Calculated properties

crystal & symmetry & system & observed & method & result \\
\hline
MgNiZrO$_{4}$ & P2 & - & - & PET-OMat, harmonic, on a structure that the potential relaxed and DFT didn't & MLIP ratio of the top to the bottom of the first phonon gap (1 if gapless) 1.01; zero-point energy from a machine-learned potential 63.4 meV atom⁻¹; harmonic lattice entropy at 298 K from ML force field phonons 128.8 J/(mol K) \\
CaSO4 & I-42m & - & CaSO4 (Cmcm): standard entropy 106.5 J/(mol K) (298.15 K, evaluated compilation) & a learned potential, harmonic, on a structure that the potential relaxed and DFT didn't & MLIP ratio of the top to the bottom of the first phonon gap (1 if gapless) 1.26; zero-point energy from a machine-learned potential 93.4 meV atom⁻¹; harmonic lattice entropy at 298 K from ML force field phonons 103.2 J/(mol K) \\
CuZn2O3 & P42/mmc & - & - & PET-OMat, harmonic, on a structure that the potential relaxed and DFT didn't & MLIP ratio of the top to the bottom of the first phonon gap (1 if gapless) 1; zero-point energy from a machine-learned potential 54.8 meV atom⁻¹; harmonic lattice entropy at 298 K from ML force field phonons 141.0 J/(mol K) \\
BaTi$_{15}$C$_{12}$O$_{6}$ & P$\bar{3}$1m & element: Ba & - & a learned potential, harmonic, on a structure that the potential relaxed and DFT didn't & MLIP ratio of the top to the bottom of the first phonon gap (1 if gapless) 1; zero-point energy from a machine-learned potential 80.3 meV atom⁻¹; harmonic lattice entropy at 298 K from ML force field phonons 469 J/(mol K); average vibrational frequency of Ba from a machine-learning potential 94 cm⁻¹; single-axis rms vibrational amplitude of barium at 298 K with a machine learning interatomic potential 0.092 Å \\
Cu$_{2}$ZnO$_{2}$ & P4$_{1}$2$_{1}$2 & - & - & PET-MAD, harmonic, on a structure that the potential relaxed and DFT didn't & MLIP ratio of the top to the bottom of the first phonon gap (1 if gapless) 1.41; zero-point energy from a machine-learned potential 52.3 meV atom⁻¹; harmonic lattice entropy at 298 K from ML force field phonons 132.5 J/(mol K) \\
Mn3Co8Si5 & Pm-3m & - & - & a learned potential, harmonic, on a structure that the potential relaxed and DFT didn't & MLIP ratio of the top to the bottom of the first phonon gap (1 if gapless) 1; zero-point energy from a machine-learned potential 46.6 meV atom⁻¹; harmonic lattice entropy at 298 K from ML force field phonons 370 J/(mol K) \\
Cu$_{2}$HgRuSe$_{4}$ & P2$_{1}$ & - & - & PET-MAD, harmonic, on a structure that the potential relaxed and DFT didn't & MLIP ratio of the top to the bottom of the first phonon gap (1 if gapless) 1.05; zero-point energy from a machine-learned potential 26.9 meV atom⁻¹; harmonic lattice entropy at 298 K from ML force field phonons 312.8 J/(mol K) \\
Cu$_{2}$Ge$_{2}$Te$_{3}$ & P3$_{1}$ & - & - & PET-MAD, harmonic, on a structure that the potential relaxed and DFT didn't & MLIP ratio of the top to the bottom of the first phonon gap (1 if gapless) 1.06; zero-point energy from a machine-learned potential 24.8 meV atom⁻¹; harmonic lattice entropy at 298 K from ML force field phonons 279.3 J/(mol K) \\
TlLaO3 & R-3 & - & - & a learned potential, harmonic, on a structure that the potential relaxed and DFT didn't & MLIP ratio of the top to the bottom of the first phonon gap (1 if gapless) 1; zero-point energy from a machine-learned potential 47.6 meV atom⁻¹; harmonic lattice entropy at 298 K from ML force field phonons 137.0 J/(mol K) \\
La$_{3}$GaO & Pm$\bar{3}$m & - & - & a learned potential, harmonic, on a structure that the potential relaxed and DFT didn't & MLIP ratio of the top to the bottom of the first phonon gap (1 if gapless) 1.8; zero-point energy from a machine-learned potential 27.9 meV atom⁻¹; harmonic lattice entropy at 298 K from ML force field phonons 199.0 J/(mol K) \\
CaCo$_{3}$Cu$_{5}$ & P3m1 & - & - & PET-OMat, harmonic, on a structure that the potential relaxed and DFT didn't & MLIP ratio of the top to the bottom of the first phonon gap (1 if gapless) 1; zero-point energy from a machine-learned potential 30.5 meV atom⁻¹; harmonic lattice entropy at 298 K from ML force field phonons 297.9 J/(mol K) \\
Y$_{2}$Ni$_{2}$O$_{5}$ & P2$_{1}$/m & - & - & PET-OMat, harmonic, on a structure that the potential relaxed and DFT didn't & MLIP ratio of the top to the bottom of the first phonon gap (1 if gapless) 1; zero-point energy from a machine-learned potential 57.1 meV atom⁻¹; harmonic lattice entropy at 298 K from ML force field phonons 189.0 J/(mol K) \\
ScRu$_{3}$Ge & Pnma & - & - & PET-MAD, harmonic, on a structure that the potential relaxed and DFT didn't & MLIP ratio of the top to the bottom of the first phonon gap (1 if gapless) 1; zero-point energy from a machine-learned potential 34.2 meV atom⁻¹; harmonic lattice entropy at 298 K from ML force field phonons 151.0 J/(mol K) \\
Ca$_{2}$FeMo$_{3}$O$_{12}$ & I4$_{1}$/a & element: Fe & - & a learned potential, harmonic, on a structure that the potential relaxed and DFT didn't & MLIP ratio of the top to the bottom of the first phonon gap (1 if gapless) 1.6; zero-point energy from a machine-learned potential 69.5 meV atom⁻¹; harmonic lattice entropy at 298 K from ML force field phonons 376 J/(mol K); average vibrational frequency of Fe from a machine-learning potential 120 cm⁻¹ \\
MgMoO & P4/nmm & - & - & PET-MAD, harmonic, on a structure that the potential relaxed and DFT didn't & MLIP ratio of the top to the bottom of the first phonon gap (1 if gapless) 1; zero-point energy from a machine-learned potential 56.6 meV atom⁻¹; harmonic lattice entropy at 298 K from ML force field phonons 61.5 J/(mol K) \\
YTiRuO$_{6}$ & P2/c & - & - & a learned potential, harmonic, on a structure that the potential relaxed and DFT didn't & MLIP ratio of the top to the bottom of the first phonon gap (1 if gapless) 1; zero-point energy from a machine-learned potential 70.6 meV atom⁻¹; harmonic lattice entropy at 298 K from ML force field phonons 161.1 J/(mol K) \\